First-principles data

At the HSE06 level, orthorhombic Li2FrH3 in Cmcm, no. 63 shows a theoretical minimum direct energy gap of 4.27 eV, a theoretical band gap including spin-orbit coupling of 4.23 eV and a theoretical lowest direct bandgap including spin-orbit interaction of 4.23 eV.
At the r2SCAN+rVV10 level, Nb3Te2Se4 in P3m1 shows an electronic DOS at the Fermi energy of 0.45 per eV per atom.
At the r2SCAN + SOC level, monoclinic CoMnSi2 in P21, no. 4 shows a spin magnetization μ₀M of 0.54 T.
At the r2SCAN level, HoRh3B2 in P6/mmm shows a bulk modulus of 229 GPa.
According to r2SCAN, Ca4GeN4 in P21/c has an elastic modulus c46 of 15.3 GPa.
According to MS0, orthorhombic Ag3NiO6 in Cmmm, no. 65 (on the lattice of NiCu3O6) has an electronic DOS in a window of about ±0.2 eV centered on the Fermi energy of 0.737 states/eV per atom.
At the r2SCAN level, orthorhombic Zn3PtLa3 in Imm2, no. 44 shows an ε″ (interband, 0.5 eV) of 97, an ε″ (interband, 0.75 eV) of 64, an ε″ (interband, 1 eV) of 48, an ε″ (interband, 1.25 eV) of 32, an ε″ (interband, 1.5 eV) of 21 and an ε″ (interband, 2 eV) of 14.
Experimentally, NiGe (Pnma) has a volume of 13.40 Å³/atom (diffraction). At the HSE06 level, orthorhombic NiGe in Pmmn, no. 59 shows a volume of 13 Å^3/atom.